Computed values

Measurements on GeS (orthorhombic, Pnma) find a band gap of 1.65 eV (direct). Within HSE06 hybrid DFT, tetragonal GeS [#129] is found to have a calculated band gap of 1.15 eV.

Within HSE06 hybrid DFT, monoclinic Ag<sub>2</sub>InGaTe<sub>2</sub>Se<sub>2</sub> [#5] is found to have a calculated band gap of 1.12 eV.

Within HLE17, trigonal BiGaSO<sub>6</sub> [#149] is found to have a calculated band gap of 3.01 eV.

In experiments on La2Hf2O7 (pyrochlore, Fd-3m), the optical gap is 5.55 eV (film, indirect, annealed at 950 C, transmittance Tauc plot). pyrochlore La<sub>2</sub>Hf<sub>2</sub>O<sub>7</sub> [#227] was studied in HSE06 hybrid DFT, where its calculated band gap equals 5.98 eV.

Within GW (G₀W₀@r²SCAN), rhombohedral HgCdS<sub>2</sub> [#160] is found to have a calculated band gap of 1.12 eV.

In experiments on CeIr2 (Fd-3m), the band gap is 0 eV (a metal, no gap). Within r2SCAN meta-GGA, C15 Laves phase CeIr<sub>2</sub> is found to have a calculated band gap of 0.00 eV.

Within HSE06@PBE, Mg3ZnO4 [P4/mmm] is found to have a calculated band gap of 4.59 eV.

Within HSE06 hybrid DFT, Cs2Hg2CdTe3S [C2/m] is found to have a calculated band gap of 2.19 eV.

Within r2SCAN meta-GGA, orthorhombic SrW<sub>5</sub>Si<sub>3</sub> [#74] is found to have a calculated band gap of 0.00 eV.

When Cs2ZnGe3Te8 (P212121) is measured, the band gap is 1.07 eV (orthorhombic). orthorhombic Cs<sub>2</sub>ZnGe<sub>3</sub>Te<sub>8</sub> [#19] was studied in B3LYP (remark: it relaxed far from the starting structure), where its calculated band gap equals 1.78 eV.

tetragonal W<sub>2</sub>Mo<sub>3</sub> [#139] was studied in HSE06 hybrid DFT, where its calculated band gap equals 0.00 eV.

Experimentally, TeO2 (Pbca) at ambient pressure has an optical gap of 3.7 eV (optical absorption). β-TeO<sub>2</sub> [#61] (at 2 GPa) was studied in DD-r²SCANH, where its calculated band gap equals 3.83 eV.